Calculated properties

We ran r²SCAN + SOC on holes in corundum-type Mg4Ta2O9 in P-3c1 and found that its absolute Seebeck coefficient S(T = 300 K) at doping level N = 1e+18 cm⁻³ is 708 μV K⁻¹, its absolute Seebeck coefficient S(T = 300 K) at doping level N = 1e+19 cm⁻³ is 510 μV K⁻¹, its absolute Seebeck coefficient S(T = 300 K) at doping level N = 1e+20 cm⁻³ is 319 μV K⁻¹ and its absolute Seebeck coefficient S(T = 300 K) at doping level N = 1e+21 cm⁻³ is 155 μV K⁻¹.

When monoclinic RbAs2Cl8 in C2/m is calculated with r²SCAN+rVV10, the distance between the nearest arsenic and chlorine atoms is 2.18 Å and the distance between the nearest rubidium and chlorine atoms is 3.41 Å.

When cadmium at the gold position (Cd_Au) in cubic CaYAuAg in F-43m (1 of 8 replaced) is calculated with r²SCAN, the unit cell dimension a is 7.233 Å, the ⟨dNN⟩ (dopant site, 8-fold coordination) is 3.206 Å and the relative change in mean atomic volume is 1.093 %.

When defect-spinel Al2S3 is calculated with HSE, the optical dielectric constant is 5.44, the index of refraction is 2.33, the birefringence is 0.003, the below-bandgap Fresnel reflectance is 0.160 and the clamped-ion polarisability is 13.3 Å³ per formula unit.

We ran r²SCAN on NaCl-type TbS and found that its mean on-site interatomic force constant (IFC) for Tb is 107 N/m and its mean on-site interatomic force constant (IFC) for S is 144 N/m.

We ran HSE06 with r²SCAN's spin-orbit shift on 1L-tin diselenide/1L-tungsten diselenide and found that its calculated band gap of WSe2 is 1.720 eV and its calculated band gap of SnSe2 is 1.452 eV.

We ran r²SCAN on monoclinic Ag2PbO2 in C2/c and found that its √⟨u²⟩ per Cartesian component for Ag at 298 K is 0.135 Å, its √⟨u²⟩ per Cartesian component for Pb at 298 K is 0.118 Å and its √⟨u²⟩ per Cartesian component for O at 298 K is 0.123 Å.

We ran BEEF-vdW on monoclinic Ag2La2ON3 in Pm and found that its volume per atom is 15.8 Å3/atom.

When rhombohedral Sc8GeSe4S3 in R-3m is calculated with r²SCAN, the volume per atom is 19.5 Å3/atom.

In the lab, Cu2NiSn (alloy, Fm-3m) shows a formation enthalpy of -56.39 kJ/mol (298 K, tin solution drop calorimetry). We ran rev-vdW-DF2 on L21 Cu2NiSn and found that its E_form is 0.04 eV per atom.

We ran r²SCAN on monoclinic CsLiSO3·2H2O in Cm and found that its Kurtz–Perry effective second-harmonic generation coefficient dKP is 0.84 pm/V, its d_max for E(2ω) ∥ E(ω) is 1.43 pm/V and its Miller coefficient is 0.313 pm/V.

When an aluminum vacancy (V_Al) in triclinic Al17O21N3 in P1 (1a site at (0.0, 1.0, 0.51)) is calculated with r²SCAN with HSE06 band edges (remark: further charges may be stable), the 300 K emission peak width (FWHM) for capture of a CBM electron by the -2 charge state is 0.79 eV.

In the lab, CuGe2P3 (alloy, F-43m) shows a bulk modulus of 86.7 GPa. We ran r²SCAN on monoclinic CuGe2P3 in Cc and found that its compression modulus is 90 GPa.

We ran r²SCAN on rhombohedral ZnScO in R-3 and found that its E_form is -2.21 eV per atom.

We ran HSE on sulfur at the oxygen position (S_O) in glassy Al18.18O63.64Zr18.18 (remark: this method failed its lab check; a learned potential made the glass; the carrier often lies away from the defect) and found that its standard deviation over sites of the 0/-1 transition level above the valence band edge is 0.17 eV.

When orthorhombic Ag13Zn3 in Amm2 is calculated with r²SCAN, the plasma frequency ωp is 7.71 eV, the RMS Fermi velocity is 12.0 ×10⁵ m/s, the interconnect figure of merit ρλ is 10.4 ×10⁻¹⁶ Ω m², the minimum plasma energy ħω_p is 7.46 eV, the maximum Drude plasma frequency is 8.15 eV and the best-axis ρλ is 9.61 ×10⁻¹⁶ Ω m².

We ran r²SCAN+U on LaTiF6 in Immm and found that its electric field gradient (EFG) Vzz at lanthanum nuclei is -2.84 ×10²¹ V/m², its asymmetry parameter η of the La EFG tensor is 0.02, its absolute value of the nuclear quadrupole coupling constant of lanthanum is 14.1 MHz, its position of the highest-frequency peak in the lanthanum NQR spectrum is 3.03 MHz, its electric field gradient (EFG) Vzz at titanium nuclei is 9.17 ×10²¹ V/m² and its asymmetry parameter η of the Ti EFG tensor is 0.14.

When orthorhombic GaB3P2Sb2 in Amm2 is calculated with PET-OMAD-S (machine-learned potential), the volume per atom is 16.5 Å3/atom.

When rhombohedral Ge3Sc2Se3Te3 in R3m (P = 1 GPa) is calculated with r²SCAN+rVV10, the ΔV/V0 is -3.007 %.

We ran r²SCAN on La2Ag2GeSi in P3m1 and found that its CIE 1976 lightness is 74, its a* value is 5, its b* value is 2 and its C* (CIELAB color) is 5.

When orthorhombic La5Ge2P2 in Cmce is calculated with r²SCAN+rVV10, the reflectance at 450 nm is 40 %, the reflectance at 550 nm is 38 %, the reflectance at 633 nm is 41 % and the reflectance at 650 nm is 41 %.

When holes in 2H-CuScO2 in P6_3/mmc is calculated with r²SCAN + SOC, the absolute Seebeck coefficient S(T = 300 K) at doping level N = 1e+18 cm⁻³ is 834 μV K⁻¹, the absolute Seebeck coefficient S(T = 300 K) at doping level N = 1e+19 cm⁻³ is 636 μV K⁻¹, the absolute Seebeck coefficient S(T = 300 K) at doping level N = 1e+20 cm⁻³ is 437 μV K⁻¹ and the absolute Seebeck coefficient S(T = 300 K) at doping level N = 1e+21 cm⁻³ is 237 μV K⁻¹.

When trigonal ZrHfNb2N4 in P3m1 is calculated with GGA-PBEsol, the compression modulus is 302 GPa.

When orthorhombic Cu4ZnHgGe2Se6Te2 in Amm2 is calculated with r²SCAN, the calculated density is 6.057 g/cm3, the average nearest-neighbor distance ⟨dNN⟩ is 2.455 Å, the unit cell dimension a is 8.231 Å, the unit-cell edge length b is 8.171 Å, the lattice parameter c is 11.37 Å and the mean separation ⟨d⟩ between mercury and its 4 closest neighbors is 2.708 Å.

We ran r²SCAN with HSE06 band edges on zirconium at the antimony position (Zr_Sb) in monoclinic Sb2(SO4)3 in P2_1/c (4e site (0.12, 0.2, 0.44)) and found that its number of unpaired spins in charge state +1 is 0.00, its number of unpaired spins in charge state 0 is 1 and its number of unpaired spins in charge state -1 is 2.

We ran r²SCAN+rVV10 on Yb4As3 in I-43d and found that its volume dependence of the magnetic moment, ∂ln m/∂ln V is 0.14 and its bulk modulus B is 62.0 GPa.

When monoclinic Ba2ZnBiAs in P2_1/m is calculated with r²SCAN+rVV10, the energy above the ground-state hull is 26 meV/atom, the atomization energy per atom is 3.38 eV per atom, the calculated density is 5.83 g/cm3 and the ΔHf (incl. SOC) is -1.020 eV per atom.

We ran r²SCAN on cubic MgHf3N4 in Pm-3m and found that its n(Hf 5d) per atom summed over filled states is 2.3, its mean energy of the filled hafnium 5d states measured from the Fermi level is -4.96 eV, its n(N 2p) per atom summed over filled states is 4.3 and its mean energy of the filled nitrogen 2p states measured from the Fermi level is -5.29 eV.

When tetragonal Y2RuIr3Ge4 in P-4m2 is calculated with r²SCAN, the n(Ge 4s) per atom summed over filled states is 1.3, the mean energy of the filled germanium 4s states measured from the Fermi level is -9.62 eV, the n(Ge 4p) per atom summed over filled states is 2.8 and the mean energy of the filled germanium 4p states measured from the Fermi level is -4.08 eV.

When SnGeS3 in P21/c is calculated with r²SCAN, the E_form is -0.45 eV per atom.

We ran r²SCAN on orthorhombic Sc5MnRh6 in Immm and found that its calculated energy gap is 0.00 eV.

We ran r²SCAN on LaScNpO6 in P-31c and found that its energy above the ground-state hull is 15 meV/atom, its atomization energy per atom is 6.77 eV per atom, its calculated density is 6.36 g/cm3 and its ΔHf (incl. SOC) is -3.537 eV per atom.